Computed values

When monoclinic La$_2$B$_8$O$_{15}$ in P2/c is calculated with r²SCAN, the elastic constant C$_{11}$ is 323 GPa, the elastic constant C$_{12}$ is 107 GPa, the elastic constant C$_{13}$ is 145 GPa, the elastic constant C$_{22}$ is 400 GPa, the elastic constant C$_{23}$ is 72.5 GPa and the elastic constant C$_{33}$ is 333 GPa.

We ran r2SCAN shifted to the HSE06 gap on rhombohedral NaTl$_2$AgF$_6$ in R3 and found that its photon energy at which the direct absorption coefficient reaches 1 μm⁻¹ is 3.89 eV, its computed absorption onset energy minus bandgap is 0.36 eV, its photon energy at which the direct absorption coefficient reaches 10 μm⁻¹ is 4.00 eV, its direct absorption coefficient at 589 nm is 0.00 per μm and its maximum theoretical PV efficiency for a 0.5-micrometer-thick absorber (direct absorption only) is 0.2 %.

We ran r²SCAN on tetragonal PdGaSb in P4$_2$/mmc and found that its resistivity–mean free path product along the worst axis is 14.6 ×10⁻¹⁶ Ω m².

We ran GGA-PBEsol on orthorhombic Ta$_5$Pt in Cmmm and found that its bulk modulus is 229 GPa.

When the magnesium interstitial ($\mathrm{Mg_{i}}$) in ferroelectric orthorhombic HfO$_2$ is calculated with r2SCAN with HSE06 band edges (remark: further charges may be stable), the photoluminescence linewidth at 300 K for recombination of a valence-band hole with the defect in charge state +1 is 0.71 eV.

When monoclinic Gd$_5$O$_4$(TeO$_3$)$_2$Br$_3$ in C2/m is calculated with r²SCAN, the effective hole mass parallel to b is 1.2 m0, the hole effective mass at 5° from [101] is 28 m0 and the hole effective mass at 16° from [10$\bar{1}$] is 37 m0.

When orthorhombic Eu$_3$In$_2$P$_4$ in Pnnm is calculated with r2SCAN+rVV10, the average Bader volume per Eu atom is 20.3 Å^3, the average Bader volume per In atom is 20.7 Å^3 and the average Bader volume per P atom is 30.2 Å^3.

When NdGa6 in P4/nbm is calculated with r²SCAN, the volume-specific absorption cross-section σ$_{abs}$/V of a small sphere in H₂O (400–700 nm) is 8.4 μm²/μm³ and the volume-specific absorption cross-section σ$_{abs}$/V of a small sphere in H₂O (700–1350 nm) is 2.6 μm²/μm³.

When Ba4As2Te in Pnma is calculated with r2SCAN+rVV10, the atomic volume is 39.8 Å^3/atom.

We ran r²SCAN on Mo5Cr in Cmmm and found that its mean imaginary dielectric constant ε₂ due to interband transitions at wavelengths of 800 to 2500 nm is 59.

We ran r²SCAN on hexagonal TiZn$_{15}$ in P$\bar{6}$m2 and found that its resistivity–mean free path product along the worst axis is 23.8 ×10⁻¹⁶ Ω m².

We ran mBEEF on rhombohedral CdScAsS in R3m and found that its atomic volume is 27.5 Å^3/atom.

When orthorhombic CsCdNpTe$_3$ in Cmcm is calculated with r2SCAN+rVV10, the N$_V$ (300 K) is 6.1e+19 cm⁻³, the ΔE to next VB (same spin) is 0.00 eV and the absolute energy difference between the majority- and minority-spin VBMs is 0.92 eV.

We ran r²SCAN on rhombohedral Hf$_4$CN$_3$ in R$\bar{3}$m and found that its bulk modulus is 271 GPa.

We ran r2SCAN+U+rVV10 on cubic CoCl$_2$ in I$\bar{4}$3m and found that its computed smallest direct band-gap energy E$_g$,dir is 3.53 eV. In experiments on CoCl2 (R-3m), the optical gap is 3.35 eV (single crystal, charge-transfer absorption edge).

When Cs2CoPd3F12 in P-1 is calculated with r2SCAN+U, the local magnetic moment on Co is 2.61 μ_B.

We ran r²SCAN on hexagonal Tb$_3$FeGaS$_7$ in P6$_3$ and found that its electron band mass is 5.20 m0.

We ran HSE06 with spin–orbit coupling on electrons in Mg6ZrO8 in Fm-3m and found that its Seebeck coefficient S at T = 600 K and doping concentration 1e+18 cm⁻³ is -468 μV/K, its Seebeck coefficient S at T = 600 K and doping concentration 1e+19 cm⁻³ is -275 μV/K and its Seebeck coefficient S at T = 600 K and doping concentration 1e+20 cm⁻³ is -121 μV/K.

When trigonal Nb$_4$Co$_6$SiGe in P$\bar{3}$m1 (1/1 superlattice) is calculated with r²SCAN, the D(E) averaged from about 0.4 eV below to about 0.4 eV above E$_F$ is 1.063 states/eV per atom.

When orthorhombic Rb$_2$PtSe$_2$ in Immm (temperature: 600 K) is calculated with r2SCAN+rVV10, the phononic part of the thermal conductivity is 1.3 W m-1 K-1, the phonon thermal conductivity of the isotopically pure crystal is 1.3 W m-1 K-1, the polycrystalline lattice thermal conductivity (100 nm grain size) is 1.0 W m-1 K-1, the phononic thermal diffusivity is 0.91 mm²/s, the volumetric heat capacity at constant volume is 1.43 MJ/(m³ K) and the heat-capacity-weighted anharmonic phonon linewidth as a percentage of frequency is 4.3.

When orthorhombic Y$_3$Zn$_3$Al$_8$ in Immm is calculated with r²SCAN, the mean imaginary dielectric constant ε₂ due to interband transitions at wavelengths of 800 to 2500 nm is 47.

We ran HSE06 with spin–orbit coupling on monoclinic ZnInGeAs$_3$ in Cm and found that its Seebeck coeff. (intrinsic, 3rd most conductive direction, 300 K) is -436 μV/K, its Seebeck coeff. (intrinsic, 3rd most conductive direction, 600 K) is -269 μV/K and its Seebeck coeff. (intrinsic, 3rd most conductive direction, 900 K) is -189 μV/K.

We ran r²SCAN on monoclinic BaMg$_{11}$Pd in C2/m and found that its minimum Mg–Pd interatomic distance is 2.79 Å, its shortest Mg–Mg bond length is 2.86 Å and its minimum Ba–Mg interatomic distance is 3.67 Å.

When YS2 in C2/m is calculated with PET-OMat-S (machine-learned potential), the ΔH$_f$ is -1.75 eV per atom.